Calculated properties

LDA run on YNaO2 [P6_3/mmc], +2% uniaxial strain along [11-20] finished: lowest zone-centre optic mode frequency (negative when imaginary) = 35.44 1/cm, ε∞ (isotropic average) = 3.639, static refractive index n(0) averaged over directions = 1.907
HSE run on Pd2Ta [Cmcm] (remark: doubtful) finished: lowest zone-centre optic mode frequency (negative when imaginary) = 30.90 1/cm
r²SCAN run on α-ZnP2, +2% biaxial strain in the (001) plane finished: lowest zone-centre optic mode frequency (negative when imaginary) = 59.03 1/cm, ε∞ (isotropic average) = 9.019, static refractive index n(0) averaged over directions = 3.003; vs measured: unstrained ZnP2 (P41212): refractive index 3.115 (single crystal, at 632.8 nm, along c, 293 K)
PET-OMAD-S (machine-learned potential) run on SnGaNaS4 [I-4] finished: lowest zone-centre optic mode frequency (negative when imaginary) = 70.88 1/cm
r²SCAN run on AuNa2RbO2 [Pnnm] finished: lowest zone-centre optic mode frequency (negative when imaginary) = 39.76 1/cm
PET-OMat-S (machine-learned potential) run on AlNiRuNb [I-4m2] finished: lowest zone-centre optic mode frequency (negative when imaginary) = 150.9 1/cm
r²SCAN run on Bi2Ca2Sr [P-3m1] finished: lowest zone-centre optic mode frequency (negative when imaginary) = 56.61 1/cm, isotropic average of the lattice thermal conductivity tensor at room temperature = 2.289 W/(m·K), in-plane (⊥ c) lattice thermal conductivity at room temperature = 2.261 W/(m·K), c-axis κ_lat at room temperature = 2.344 W/(m·K), average κL at room temperature (isotopically pure) = 2.297 W/(m·K)
PET-MAD-S 1.6 (machine-learned potential) run on ordered Cd0.5Hg0.5S0.5Te0.5 [Pmm2] finished: lowest zone-centre optic mode frequency (negative when imaginary) = 15.63 1/cm
rVV10 run on BiSbAs2 [R3m], -1% uniaxial strain along [1-100] finished: lowest zone-centre optic mode frequency (negative when imaginary) = 37.27 1/cm
MACE-MPA-0 (machine-learned potential) run on Mg5Ti3 [Pmmm], on the lattice of Ti3In5 finished: lowest zone-centre optic mode frequency (negative when imaginary) = 125.6 1/cm
SevenNet-l3i5 (machine-learned potential) run on ordered Zr0.25Ti0.75Si [Pm] finished: lowest zone-centre optic mode frequency (negative when imaginary) = 143.7 1/cm
r²SCAN run on ordered Mg0.5Hg0.5Se [R3m] finished: lowest zone-centre optic mode frequency (negative when imaginary) = 33.04 1/cm, in-plane (⊥ c) lattice thermal conductivity at room temperature = 2.444 W/(m·K)